First-principles data

We ran r²SCAN on KRu4O8 [I4/m] and found that its volume per atom is 12 Å^3/atom. Experimentally, KRu4O8 (I4/m) has a volume of 11.75 Å³/atom (diffraction).

We ran HSE06+D3 on BiSF [P3m1] (remark: doubtful: it relaxed to a cell whose proportions differ from the given one's by over 8%) and found that its volume per atom is 22 Å^3/atom.

When VCr<sub>3</sub>AlTe<sub>8</sub> [#160] is calculated with r²SCAN+rVV10, the volume per atom is 27 Å^3/atom.

When VZr<sub>3</sub>CN<sub>3</sub> [#123] is calculated with GGA-PBEsol (remark: not the ground state), the volume per atom is 11 Å^3/atom.

When Al<sub>3</sub>Hf<sub>8</sub>Y [#123] is calculated with r²SCAN, the volume per atom is 21 Å^3/atom.

We ran r²SCAN+rVV10 on CdNa<sub>4</sub>P<sub>2</sub> [#166] and found that its volume per atom is 26 Å^3/atom.

We ran r²SCAN on a random alloy of Pt1.5Sc1.5In [Pm] (remark: The cell didn't keep the structure that is given, since its atoms moved up to 3.9 Å from their sites and it was strained by 8%, so its values are those of a distorted form) and found that its volume per atom is 20 Å^3/atom.

When Nb<sub>2</sub>ZrC<sub>3</sub> [#164] is calculated with revTPSS, the volume per atom is 12 Å^3/atom.

When GaTlCl<sub>5</sub>F [#1] is calculated with GGA-PBEsol, the volume per atom is 22 Å^3/atom.

We ran r²SCAN-L on Ni<sub>3</sub>Si [#139] and found that its volume per atom is 11 Å^3/atom.

When In<sub>3</sub>MgCa [#119] is calculated with r²SCAN, the volume per atom is 27 Å^3/atom.

When Zn<sub>2</sub>Au<sub>4</sub>ZrY [#123] is calculated with r²SCAN, the volume per atom is 19 Å^3/atom.